Calculated properties

We ran GLLB-SC on BeHgZnSe3 (Imm2, #44) (on the lattice of BeHgZnS3) and found that its theoretical minimum direct band gap is 2.013 eV.

We ran optB88-vdW on Al2Ga2SbAs3 (Pmm2) and found that its theoretical minimum direct band gap is 0.360 eV.

When bismuth tetroxide (C2/c, #15) (+2% biaxial strain in the (001) plane) is calculated with PBEsol, the theoretical minimum direct band gap is 1.054 eV. Measurements on unstrained BiO2 (C2/c) find an optical gap of 2.0 eV (at an unstated temperature).

We ran HSE06 on α-Ga2O3 (R-3c) and found that its theoretical minimum direct band gap is 4.886 eV. Experiment gives it a smallest direct gap of 5.32 eV (corundum).

When LiVPtZn (F-43m) is calculated with HSE12+SOC, the theoretical minimum direct band gap is 0.827 eV.

We ran HSE12 on Mg2AsH (R-3m, #166) (on the lattice of Mg2PH) and found that its theoretical minimum direct band gap is 3.561 eV.

We ran HSE06 on Rb2KCu3As2 (R-3m) and found that its theoretical minimum direct band gap is 2.104 eV and its optical transition energy (median) is 4.380 eV.

When KNa2ZnH5 (Immm, #71) (-0.5% biaxial strain in the (001) plane) is calculated with WC, the theoretical minimum direct band gap is 1.783 eV.

When ordered LiSe0.75S0.25 (P3m1, #156) is calculated with PBEsol, the theoretical minimum direct band gap is 0.296 eV.

We ran HSE06+D3 on LiTlBr2Cl2 (Cm, #8) and found that its theoretical minimum direct band gap is 2.661 eV and its harmonic mean of the directional hole effective masses is 0.977 mₑ.

We ran HISS on the (11-20) CuSiAsS surface (R3m, #160) (9.4 Å film) and found that its theoretical minimum direct band gap is 1.508 eV.

When K3VSe4 (I-43m, #217) (on the lattice of Tl3VSe4) is calculated with PBEsol, the theoretical minimum direct band gap is 0.988 eV.